Computed values

Crystal  Space group  System  experimental value  Functional  Remark  Result
LSO (Lu₂SiO₅)  -  point defect Va_O, at (0.09, 0.49, 0.14), Wyckoff 8f, defect E_form minimized over allowed chemical potentials  -  r2SCAN with HSE06 band edges  further charges may be stable  energy of formation for net charge +2 with the electron chemical potential at the VBM -5.72 eV; energy of formation for net charge +1 with the electron chemical potential at the VBM -1.79 eV; energy of formation for net charge 0 with the electron chemical potential at the VBM 1.32 eV
NiSiBO₄  No. 82  -  -  r2SCAN+U  -  magnetic moment 0.14 Bohr magnetons per atom
Nb6NiC4  Cmcm  -  -  r2SCAN meta-GGA  -  mean ε2 over 800–2500 nm (interband only, no Drude term) 46
SiTe2  I-42d  at 600 K  -  r2SCAN+rVV10  -  lattice contribution to the thermal conductivity parallel to a 1.4 W/m·K; κL along b 1.4 W/m·K; lattice thermal conductivity κl in the c direction 1.7 W/m·K
C₁₄H₁₅N₅S  No. 2  -  -  r2SCAN + SOC  -  spin splitting ΔEVB 0.00 meV; k-linear spin-splitting coefficient of the valence band 0.00 eV Å; spin splitting ΔCB 0.00 meV; conduction-band spin-splitting coefficient α 0.00 eV Å
Pb₆B₁₀O₂₁  No. 2  -  -  r2SCAN meta-GGA  -  energy above the convex hull 1 meV atom⁻¹; cohesive energy (E_coh) 5.96 eV atom⁻¹; volumetric mass density 6.09 g/cm3; DFT+SOC formation energy -2.163 eV atom⁻¹
C₁₀F₈N₂  No. 14  -  -  HSE06+D3(BJ)  -  calculated minimum vertical band gap 4.002 eV
USeAs  No. 129  -  saturation moment per atom 0.43 μB (4.2 K, spontaneous moment from easy-axis magnetisation)  WC  -  magnetic moment 0.75 Bohr magnetons per atom
SrYScTe4  Pnma  temperature: 300  -  r2SCAN meta-GGA  -  κL along c at 300 K (r2SCAN-BTE) 1.01 W/m·K
RbPbSbO4  P21/m  -  -  r2SCAN shifted to the HSE06 gap  -  optical absorption edge at 1 μm⁻¹ (direct transitions only) 4.35 eV; calculated onset–gap separation (E_onset − E_gap) 0.14 eV; optical absorption edge at 10 μm⁻¹ (direct transitions only) 4.44 eV; direct optical absorption coefficient α at λ = 589 nm 0.00 per μm; ideal solar conversion efficiency of a 0.5 micron thick PV cell without phonon-assisted absorption 0.0 %
FeIr2Cd3  P4/mmm  on the lattice of FeIr2Al3  -  BLYP  -  magnetic moment 0.40 Bohr magnetons per atom
BaCaTiF₇  No. 14  -  -  r2SCAN+U  -  formation energy per atom -4.01 eV atom⁻¹
BaCaSiS₄  No. 11  holes in the valence band  -  HSE06 + SOC  -  thermopower at 600 K for a doping level of 1e+18 cm⁻³ 669 uV/K; thermopower at 600 K for a doping level of 1e+19 cm⁻³ 471 uV/K; thermopower at 600 K for a doping level of 1e+20 cm⁻³ 276 uV/K; thermopower at 600 K for a doping level of 1e+21 cm⁻³ 103 uV/K
HfVGe  No. 129  (101) surface plane, terminated by a half-occupied layer of Hf over Hf  -  r2SCAN meta-GGA  -  work function φ 3.46 eV
Y₂PtAu  No. 38  -  -  r2SCAN meta-GGA  -  hyperbolic spectral bandwidth Δ(ħω) 0.00 eV; mean ε2 over 800–2500 nm (interband only, no Drude term) 38
In4Se3S  P-3m1  neutral Se vacancy (site 1 of 3), 48-atom cell, from the pure elements  -  rVV10  -  ΔEf 2.05 eV
Ca₅LaCo₆N₆  No. 115  -  -  r2SCAN+DMFT at 600 K with a fixed double counting, paramagnetic  -  DMFT gap in the paramagnetic phase 0.0 eV; largest DMFT instantaneous on-site magnetic moment (z component) 1.63 Bohr magnetons; max. long-lived local moment mz (DMFT, PM phase) 1.06 Bohr magnetons
orthorhombic CaSc₂O₄(001)/cubic LaAlO₃(110) interface  -  -  -  r2SCAN+rVV10  -  work of interfacial separation 1.75 J/m²; minimum interfacial distance 1.85 Å; interface dipole -0.53 eV
Ba₂BiGeS₅  No. 36  -  -  HSE06 hybrid DFT  -  calculated band gap in the presence of spin-orbit coupling 0.00 eV
ZnBe₃Se₄  No. 215  point defect Se_Zn, at the chemical potential limit most favorable to the defect  -  r2SCAN with HSE06 band edges  further charges may be stable  energy of formation for net charge +2 with the electron chemical potential at the VBM 0.88 eV; energy of formation for net charge +1 with the electron chemical potential at the VBM 1.33 eV; energy of formation for net charge 0 with the electron chemical potential at the VBM 2.38 eV; energy of formation for net charge -1 with the electron chemical potential at the VBM 4.63 eV; energy of formation for net charge -2 with the electron chemical potential at the VBM 6.88 eV
ordered Zr₀.₅Ti₀.₅As  No. 164  (112̄0) surface plane, 3.7 Å slab  -  HSE06 hybrid DFT  -  calculated energy gap 0.00 eV
Cs5GeP3  Pnma  -  -  r2SCAN+rVV10  -  first-order pressure coefficient of the electronic gap 12.4 meV/GPa; calculated ∂Eg/∂(ln V) -0.23 eV; calculated hydrostatic deformation potential of the lowest direct gap (dE/d ln V) -0.28 eV; K 18.4 GPa
CsK₃ZnSb₂  No. 194  -  -  r2SCAN+rVV10  -  first-order pressure coefficient of the electronic gap 103 meV/GPa; calculated ∂Eg/∂(ln V) -1.53 eV; calculated hydrostatic deformation potential of the lowest direct gap (dE/d ln V) -2.49 eV; K 14.9 GPa
Ca₃Pd₂Ag₇  No. 166  -  -  r2SCAN meta-GGA  -  real relative permittivity (n² − k²) at 633 nm -8.4; imaginary part of the dielectric function at 633 nm 6.1
Tl₃NdSb₂Se₆  No. 12  -  -  r2SCAN+rVV10  -  me* (7° from [101̄]) 0.12 mₑ; conduction-band effective mass along b 0.31 mₑ; me* (13° from [101]) 0.32 mₑ
stillwellite-type BaBPO₅  -  -  -  r2SCAN shifted to the HSE06 gap  -  index of refraction at 589 nm for light polarized perpendicular to the c-axis 1.66; refractive index along the c axis at 589 nm 1.67
LaNi2Cu  R-3m  -  -  r2SCAN meta-GGA  -  EFG Vzz (Ni) 4.71 ×10²¹ V/m²; EFG asymmetry parameter η at the Ni site 0.82; magnitude of the Ni quadrupole coupling constant 18.4 MHz; highest nuclear quadrupole resonance frequency of nickel 10.2 MHz
Bi3GaS6  Cmc21  N on S's site, site 8b at 0.16 0.24 0.78  -  HSE06 hybrid DFT  -  (+3/+2) CTL above the VBM 0.42 eV; (+3/+2) CTL below the CBM 1.72 eV; (+2/+1) CTL above the VBM 0.42 eV; (+2/+1) CTL below the CBM 1.72 eV; (+1/−1) CTL above the VBM 1.00 eV; (+1/−1) CTL below the CBM 1.14 eV
MgTeO₄  No. 13  -  -  r2SCAN meta-GGA  -  calculated energy gap 2.50 eV
YZnAl2  Cmcm  -  -  r2SCAN meta-GGA  -  CIE 1976 lightness 78; a* value 3; CIELAB yellow-blue coordinate b* -4; CIELAB chroma C* 5
I4/mmm Ca4As2O(103) on P-3m1 MgAl2C2(0001)  -  -  -  r2SCAN+rVV10  -  work of interfacial separation 0.94 J/m²; minimum interfacial distance 2.46 Å; interface dipole 0.38 eV
glassy Ge–As–Se (10 at.% Ge, 17 at.% As and 73 at.% Se)  -  -  -  r2SCAN+rVV10  a learned potential made the glass  gravimetric density 4.260 g/cm3; elastic modulus 13.079 GPa; mean coordination number 2.370; bond length averaged over all bonds 2.395 Å; ΔEf -0.059 eV atom⁻¹